Computed values

Crystal, Space group, System, Functional, Result, measured
La₂Al₂TeSe₃, #6, -, optPBE-vdW, computed min. direct gap 0.738 eV, -
Ag₃AsSe₄(100) surface, #31, 15.9 Å film, optB86b-vdW, computed min. direct gap 0.571 eV, -
RbKZnSe, #216, -, HSE, computed min. direct gap 2.396 eV; hole conductivity effective mass (directional harmonic mean) 0.617 m₀; Voigt–Reuss–Hill shear modulus 8.70 GPa; isotropic Young's modulus in the Voigt–Reuss–Hill (VRH) scheme 22.05 GPa; stiffness matrix element C11 24.99 GPa; stiffness matrix element C12 11.14 GPa, -
AgZnPO₄, #82, -, DFT-LDA, computed min. direct gap 2.274 eV, -
Cd2Zn2STe3, Pm, on the lattice of Hg2Zn2STe3, HSE, computed min. direct gap 0.881 eV, -
zinc-blende ZnO, -, -, HSE, computed min. direct gap 2.349 eV, band gap 3.27 eV (zinc blende)
Pb₅SSeTe₃, #160, -, HSE, computed min. direct gap 1.048 eV; hole conductivity effective mass (directional harmonic mean) 0.133 m₀, -
Ca₄PTe₂Cl, #139, -, GGA-PBEsol, computed min. direct gap 1.534 eV, -
CsLuCl₂Br₂, #160, -, HSE06@PBE, computed min. direct gap 5.901 eV, -
monoclinic Cu₂SiS₃, -, +1.8% shear strain between [100] and [010], PBEsol+D3(BJ), computed min. direct gap 1.446 eV, unstrained Cu2SiS3 (Cc): band gap 2.56 eV (powder)
elpasolite Cs₂NaInCl₆, -, -, r2SCANh, computed min. direct gap 4.535 eV, "optical gap 4.9 eV (powder, UV-vis absorption)"
SrSiN2, I-42d, -, DD-PBE0, computed min. direct gap 5.254 eV, "SrSiN2 (P21/c): band gap 4.2 eV (powder, diffuse reflectance)"
Cd5Be3S7Te, Cm, -, TASK, computed min. direct gap 2.772 eV, -
Sr₂BiSbO₆, #148, -, N12-SX, computed min. direct gap 4.267 eV, -
SnPt₃S₈, #10, "nanosheet, 3 layers", HSE12s, computed min. direct gap 2.300 eV, -
orthorhombic antiperovskite Sr₃SiO(001) surface, -, 14.1 Å film, HSE12s, computed min. direct gap 0.343 eV, "Sr3SiO (Pnma): optical gap 0.84 eV (from a Tauc plot for a direct gap, at room temperature, by diffuse reflectance, on a pressed powder)"
AlSiS, #166, -, HSEsol, computed min. direct gap 2.087 eV, -
Ge₂N₂O, #44, "+1.6% biaxial strain in the (001) plane, other dimensions held", HSE, computed min. direct gap 4.245 eV, -
Zn2SSe, P3m1, -, RS-DDH, computed min. direct gap 2.689 eV, -
Cd2HgZn2Se5, R3m, "(11-20) surface, 8.3 Å film", HSE, computed min. direct gap 2.119 eV, -
Al₂B₂PAs₃, #8, -, HSE, computed min. direct gap 1.156 eV, -
GeSn3O8, P2/m, -, PBE0@PBE, computed min. direct gap 3.409 eV, -
C₆H₁₂N₂PdS₄, #2, -1% biaxial strain in the (100) plane, HSE06+D3, computed min. direct gap 3.554 eV; energy difference ΔE with respect to the unstrained lattice 0.142 meV/atom; average in-plane stress (tensile positive) -0.128 GPa, -
RbMgAuSe₂, #67, -, HSE, computed min. direct gap 3.028 eV, -